Simulation summary

With DFT-r2SCAN, we obtain for YIrB4 [I4/mmm] a formation energy of -0.7 eV/atom.
Calculations on the Sn-Si pair (Sn<sub>Zn</sub>–Si<sub>Zn</sub>) in wurtzite zinc(II) oxide with DFT-HSE06 (remark: Si_Zn–Sn_Zn(+4) may not be converged) yield a (4+/2+) CTL above the VBM of 1.48 eV and a (4+/2+) CTL below the CBM of 1.05 eV.
With DFT-r2SCAN, we obtain for tetragonal Hf<sub>4</sub>PdAg [P4/mmm] a volume of 20 A^3/atom.
Calculations on SrIrV2O8 [P-3m1] with DFT-r2SCAN yield a mean-field transition temperature T<sub>MF</sub> of 230 K, a T<sub>CW</sub> of 222 K and a bandwidth of the spin-wave dispersion of 201 meV.
With PBEsol+D3(BJ), we obtain for RbNaH2Cl4 [I422] a lowest Γ-point phonon frequency excluding acoustic modes (imaginary reported as negative) of -38.05 cm⁻¹.
Calculations on monoclinic LaTaO<sub>4</sub> (lanthanum tantalate) [P2/c] with DFT-r2SCAN yield a volume of 14 A^3/atom. In experiments on LaTaO4 (Cmc21), the volume is 13.72 Å³/atom (diffraction).
Calculations on Ca2PtZn2 [C2/c] with DFT-r2SCAN yield a compression modulus of 51 GPa.
Calculations on monoclinic C<sub>10</sub>H<sub>19</sub>Br<sub>2</sub>N<sub>3</sub> [P2<sub>1</sub>] with r²SCAN+rVV10 yield a distance to the convex hull of 118 meV atom⁻¹, an atomisation energy per atom of 4.29 eV/atom and a theoretical density of 1.66 g cm⁻³.
With DFT-r2SCAN, we obtain for monoclinic La<sub>2</sub>Ta<sub>3</sub>Si<sub>4</sub> [P2<sub>1</sub>/c] a La-5d N(E<sub>F</sub>) per eV per La atom of 0.49, a La-4f N(E<sub>F</sub>) per eV per La atom of 0.074, a Ta-5d N(E<sub>F</sub>) per eV per Ta atom of 0.84 and a Si-3p N(E<sub>F</sub>) per eV per Si atom of 0.12.
Calculations on TiIrPtNi [Pmmm] with r²SCAN+rVV10 yield a formation energy of -0.7 eV/atom.
With DFT-HSE06, we obtain for orthorhombic ZnBeSe<sub>2</sub>(010) [Pna2<sub>1</sub>] (Se-terminated, with ZnBe, pattern: 2 of 2 that end so beneath, from the bulk band edges) a surface ionization energy of 6.3 eV.
Calculations on pseudowollastonite-type barium germanate with DFT-r2SCAN yield a ratio of bulk modulus to shear modulus of 2.10, a v<sub>l</sub> of 4.69 km/s, a speed of sound (transverse waves) of 2.53 km/s, an average sound velocity of 2.83 km/s, a Debye characteristic temperature of 320 K and a minimum lattice thermal conductivity of 0.78 W/m-K.
Calculations on rhombohedral VCo<sub>3</sub>Si<sub>4</sub> [R3] with GFN1-xTB (tight binding) yield a lowest Γ-point phonon frequency excluding acoustic modes (imaginary reported as negative) of 112.3 cm⁻¹.
With DFT-r2SCAN, we obtain for hexagonal La<sub>3</sub>Pd<sub>2</sub>AgIn<sub>3</sub> [P-62m] a Re ε<sub>r</sub> at 633 nm wavelength of -1.6 and an ε″(633 nm) of 21.
Calculations on CdP2 [I4122] with r²SCAN shifted to the HSE06 gap yield a long-wavelength refractive index of 3.12, a high-frequency relative permittivity of 9.74, a real part of the complex refractive index at 589 nm of 3.60, a long-wavelength Δn of 0.193, a Δn at 589 nm of 0.289 and a photon energy at which the direct absorption coefficient reaches 1 μm⁻¹ of 2.29 eV. In experiments on CdP2 (P43212), the refractive index is 3.422 (single crystal, at 632.8 nm, in the basal plane, 293 K). In experiments on CdP2 (tetragonal), the electronic permittivity is 8.1 (single crystal, in the basal plane, 300 K, infrared reflectivity oscillator fit).
With BEEF-vdW, Reuss's bound, as under hydrostatic pressure, we obtain for tetragonal spinel trimanganese tetroxide a compression modulus of 105 GPa. Experiment gives it a bulk modulus of 137 GPa (hausmannite, powder, isothermal, pressure derivative assumed 4, static compression).
Calculations on LaCo2SbN [Cmcm] with DFT-r2SCAN yield an elastic constant C<sub>11</sub> of 197 GPa, an elastic constant C<sub>12</sub> of 83.2 GPa, an elastic constant C<sub>13</sub> of 107 GPa, an elastic constant C<sub>22</sub> of 200 GPa, an elastic constant C<sub>23</sub> of 50.7 GPa and an elastic constant C<sub>33</sub> of 187 GPa.
With DFT-r2SCAN, we obtain for hcp palladium(10-10) a γ<sub>surf</sub> of 1.6 J/m^2. In experiments on Pd (fcc, Fm-3m), the mean surface energy is 2.1 J/m².
Calculations on hexagonal TiCrB<sub>4</sub> [P6/mmm] with DFT-r2SCAN yield a size of the Cr NMR quadrupolar coupling C<sub>Q</sub> of 11.5 MHz, a position of the highest-frequency peak in the chromium NQR spectrum of 5.77 MHz, a B-site V<sub>zz</sub> of 0.37 ×10²¹ V/m², a η of the EFG at B of 0.00, a size of the B NMR quadrupolar coupling C<sub>Q</sub> of 0.360 MHz and a position of the highest-frequency peak in the boron NQR spectrum of 0.180 MHz.
Calculations on cubic FeIr<sub>7</sub> [Fm-3m] with DFT-PBEsol (remark: not the ground state) yield a volume of 14 A^3/atom.
With r²SCAN with the coupling to phonons, we obtain for Cu3SeBr2 [Imm2] a Sommerfeld constant γ from r2SCAN of 9.36 mJ/(mol K²).
Calculations on rhombohedral ordered W<sub>0.5</sub>Mo<sub>0.5</sub>O<sub>3</sub> [R3m] (P = 4 GPa) with DFT-PBEsol yield a lowest Γ-point phonon frequency excluding acoustic modes (imaginary reported as negative) of -80.95 cm⁻¹.
With DFT-r2SCAN, we obtain for tetragonal TiV<sub>2</sub>O<sub>6</sub>(210) [P4<sub>2</sub>/mnm] a γ<sub>surf</sub> of 0.7 J/m^2.
Calculations on tetragonal ZrS (zirconium monosulfide) [P4/nmm] (calculated at 600 K) with DFT-r2SCAN (remark: metallic, and in good metals electrons carry most of the heat; the lattice part leaves out scattering by electrons, so may be too high) yield a lattice contribution to the thermal conductivity along a within one grain of size 100 nm of 3.0 W/m-K, a grain-interior phonon thermal conductivity parallel to b at 100 nm grain size of 3.0 W/m-K and a lattice thermal conductivity along the c axis within a single 100 nm grain of 0.79 W/m-K.